{"formula": "Rb5Lu3F14 (rubidium lutetium fluoride)", "sg": "P4/mnc", "xc": "r2SCAN", "formation energy [eV per atom]": -3.7}
{"formula": "Li2Ge2O5", "sg": "Ccc2", "xc": "r2SCAN", "formation energy [eV per atom]": -2.0}
{"formula": "YRh4B4 (yttrium rhodium boride)", "sg": "P42/nmc", "xc": "r2SCAN", "formation energy [eV per atom]": -0.6}
{"formula": "AcH3 (actinium hydride)", "sg": "Fm-3m", "xc": "r²SCAN+rVV10", "formation energy [eV per atom]": -0.7}
{"formula": "TiNbCl6 (titanium niobium chloride)", "sg": "Fdd2", "xc": "PBE", "formation energy [eV per atom]": -1.4}
{"formula": "Zn2BaPF3", "sg": "P4mm", "xc": "r2SCAN", "formation energy [eV per atom]": -2.3}
{"formula": "LiAgMnS2", "sg": "Fdd2", "xc": "BEEF-vdW", "formation energy [eV per atom]": -0.7}
{"formula": "TiSiC2", "sg": "R3m", "xc": "PBEsol", "formation energy [eV per atom]": -0.1}
{"formula": "ErOBr", "sg": "P4/nmm", "xc": "PBE", "formation energy [eV per atom]": -2.9}
{"formula": "Na2MnAs (sodium manganese arsenide)", "sg": "P4/nmm", "xc": "r2SCAN", "formation energy [eV per atom]": -0.5}
{"formula": "NdPtSb (neodymium platinum antimonide)", "sg": "F-43m", "xc": "PBE", "formation energy [eV per atom]": -1.1}
{"formula": "cubic BiAgCs2Cl6", "xc": "HSE06+D3", "formation energy [eV per atom]": -1.6}
{"formula": "TlSn2Cl5", "sg": "I4/mcm", "xc": "r²SCAN+rVV10", "formation energy [eV per atom]": -1.2}
{"formula": "Ga2S3 (gallium sulfide)", "sg": "Cm", "xc": "r2SCAN", "formation energy [eV per atom]": -0.8, "experiment": "Ga2S3 (Cc): formation enthalpy -122.8 kcal/mol (298 K)"}
{"formula": "Bh PtCo", "xc": "r2SCAN", "formation energy [eV per atom]": 0.0, "experiment": "PtCo (P4/mmm): formation enthalpy -25 kJ/mol (thermochemical compilation)"}
{"formula": "LiRuAs", "sg": "P4/nmm", "xc": "r2SCAN", "formation energy [eV per atom]": -0.6}
{"formula": "intermetallic InSn", "sg": "P213", "xc": "r2SCAN", "formation energy [eV per atom]": 0.1}
{"formula": "Ti4ZnSiC2", "sg": "P-6m2", "xc": "PET-OMat-S (machine-learned potential)", "formation energy [eV per atom]": -0.7}
{"formula": "TaTiC2 (tantalum titanium carbide)", "sg": "P-4m2", "xc": "PBE", "formation energy [eV per atom]": -0.2}
{"formula": "Li4Sr3Ge2N6", "sg": "C2/m", "xc": "HSEsol", "formation energy [eV per atom]": -0.7}
{"formula": "Cs2PbSe2 (cesium lead selenide)", "sg": "Pm", "xc": "PBE", "formation energy [eV per atom]": -0.8}
{"formula": "ordered CuCl0.5Br0.5", "sg": "Pmc21", "xc": "LDA", "remark": "doubtful: it includes the strain energy of another functional's geometry", "formation energy [eV per atom]": -0.5}
{"formula": "TiTaN2 (titanium tantalum nitride)", "sg": "P-6m2", "xc": "PET-OMat-S (machine-learned potential)", "formation energy [eV per atom]": -1.4}
{"formula": "ordered Hf0.5Ti0.5O2", "sg": "P2/c", "xc": "r2SCAN", "formation energy [eV per atom]": -3.5, "experiment": "HfTiO4 (orthorhombic alpha-PbO2 type, disordered, Pbcn): formation enthalpy -2034 kJ/mol, or -3.513 eV/atom (powder, 298 K, oxide-melt solution calorimetry with tabulated oxide enthalpies)"}